DFT results

| Formula | Space group | Case | Theory | Remark | Result | observed |
|---|---|---|---|---|---|---|
| V2WOs | Fm-3m | - | DFT (r2SCAN) | - | formation energy from the elements -0.30 eV per atom | - |
| perite PbBiO2Cl | - | - | DFT (r2SCAN) | - | calculated electronic band gap 2.57 eV | optical gap = 2.45 eV (at an unstated temperature, by diffuse reflectance, on a powder) |
| antimony(III) fluoride (SbF3) | Ama2, no. 40 | pressurized to 0.5 GPa | G0W0+BSE | - | binding energy Eb of the lowest-energy direct exciton 1.149 eV; optical gap (lowest bright exciton) 6.020 eV; index of refraction at 589 nm (excitons included) 1.776 | SbF3 (Ama2) at ambient pressure: refractive index = 1.574 (at 589 nm, least principal value) |
| YMg2Au4Ga | R-3m, no. 166 | - | DFT (r2SCAN) | - | reflectivity at 450 nm 69 %; reflectivity at 550 nm 66 %; reflectivity at 633 nm 66 %; reflectivity at 650 nm 66 % | - |
| Ta2Pd3Pt2 | C2/m, no. 12 | - | DFT (r2SCAN) | - | elastic stiffness constant C11 372 GPa; elastic stiffness constant C12 205 GPa; elastic stiffness constant C13 165 GPa; elastic stiffness constant C22 338 GPa; elastic stiffness constant C23 235 GPa; elastic stiffness constant C33 332 GPa | - |
| Hf2Pd9Au | P4/mmm, no. 123 | - | DFT (r2SCAN) | - | G 71.4 GPa; Young's modulus of elasticity 190 GPa; lateral contraction ratio ν 0.33; ρ 13.3 g cm⁻³; incompressibility K 182 GPa; universal elastic anisotropy index 0.58 | - |
| NaAlSi | P4/nmm | - | DFT (r2SCAN) | - | unscreened free-carrier plasma energy ħω_p 1.65 eV; lowest of the three principal unscreened plasma energies 0.26 eV; lowest plasmon energy 13.72 eV; solar absorptance of an opaque sample 61 %; T_vis of a 10 nm film 37 %; bandwidth of hyperbolic dispersion 0.13 eV | - |
| amorphous MgAl2O4 | - | interstitial Na, mean over sites | hybrid DFT (HSE06) | this method failed its lab check; a learned potential made the glass; the carrier often lies away from the defect | trap level Et − Ev (+/0) 5.08 eV; donor ionization energy (+/0) 0.10 eV | - |
| MnNiRuSi | F-43m | - | DFT (r2SCAN) | metallic, and in good metals electrons carry most of the heat | B/G 2.41; longitudinal acoustic velocity 6.45 km s⁻¹; transverse speed of sound 3.33 km s⁻¹; average elastic wave velocity vm 3.73 km s⁻¹; θD 481 K; minimum lattice contribution to the thermal conductivity 1.4 W/m·K | - |
| C18H14FNO4 | P21, no. 4 | - | r2SCAN+rVV10 | - | hole effective mass along a 19 m0; hole effective mass along the b axis 33 m0 | - |
| Y5RuCu4 | P4/mmm, no. 123 | - | DFT (r2SCAN) | - | unscreened plasma frequency 4.3 eV; rms Fermi velocity 0.49 ×10⁶ m/s; spin-summed Fermi-level DOS 0.61 per eV per atom; dimensionless electron–phonon coupling (EPC) strength λ 0.41; electron–phonon transport coupling constant λtr 0.45; λtr-weighted median phonon energy 10 meV | - |
| La3YGe2C | Immm | - | DFT (r2SCAN) | - | reflectivity at 450 nm 41 %; reflectivity at 550 nm 40 %; reflectivity at 633 nm 42 %; reflectivity at 650 nm 42 % | - |
| ordered Ba0.5Sr1.5MgAs2 | Cm, no. 8 | - | hybrid DFT (HSE06) | - | calculated electronic band gap 1.69 eV | - |
| TaOI2 | C2/m | - | hybrid DFT (HSE06) | - | calculated direct gap Eg^dir 1.86 eV; calculated SOC-corrected band gap 1.63 eV; calculated Eg^dir (with SOC) 1.78 eV | - |
| TiNbCo5Pt | Pmm2 | - | mBEEF | - | mean density of states in a window of roughly ±0.2 eV centred on EF 0.610 states/eV per atom | - |
| h-BN | P63/mmc | Be on B's site next to a vacancy of B | hybrid DFT (HSE06) | Be_B–v_B(0) can rearrange into a lower defect; Be_B–v_B(0) has rearranged away from the named sites; Be_B–v_B can rearrange into a lower defect; v_B can rearrange into a lower defect | association energy ((Be_B–V_B)⁰ from Be_B⁰ + V_B⁰, energy released on pairing) 2.35 eV | - |
| Fe3Pd4 | C2/m, no. 12 | - | DFT (r2SCAN) | - | magnetic moment 1.51 μB per atom | - |
| thallium bismuth ditelluride (TlBiTe2) | R-3m, no. 166 | at the r2SCAN+rVV10 geometry | G0W0 and the Wannier-Mott model, for the lowest exciton, which may be dark or indirect | with the binding by the Wannier–Mott model | calculated optical bandgap (Eg^opt) 0.78 eV | - |
| WMoS4 | P-3m1 | at 300 K | r2SCAN+rVV10 | - | a-axis lattice thermal conductivity of a single 100 nm grain 44 W/m·K; lattice thermal conductivity along the b axis within a single 100 nm grain 44 W/m·K; intragranular κ_lat along the c axis (grain size 100 nm) 0.42 W/m·K | - |
| tetragonal CdZnTe2(100) [zincblende (110)]/tetragonal Cu2HgGeS4(110) | - | - | r2SCAN+rVV10 | - | work of separation (WoS) 0.74 J/m²; shortest nearest-neighbour distance across the interface 2.47 Å; dipole-induced potential shift at the interface -0.56 eV | - |
| TlBrF2 | C2/m, no. 12 | - | r2SCAN+rVV10 | - | average Tl Bader charge 1.63 e; average Br Bader charge -0.27 e; average F Bader charge -0.68 e | - |
| BaZn2(SeO3)2Cl2 | R-3m | - | DFT (r2SCAN) | - | average Ba Bader charge 1.73 e; average Zn Bader charge 1.31 e; average Se Bader charge 2.05 e; average Cl Bader charge -0.69 e; average O Bader charge -1.18 e | - |
| Ti2Cu | Cmcm, no. 63 | - | DFT (r2SCAN) | - | N_3d(EF) of Ti in states/(eV·Ti atom) 1.17; N_3d(EF) of Cu in states/(eV·Cu atom) 0.12 | - |
| ordered Mg0.5Cd0.5Te | P4/mmm, no. 123 | - | PBEsol+SOC | - | mean density of states in a window of roughly ±0.4 eV centred on EF 0.351 states/eV per atom; energy relative to the composition-weighted average of CdTe and MgTe in their Fm-3m forms 11.08 meV per atom | - |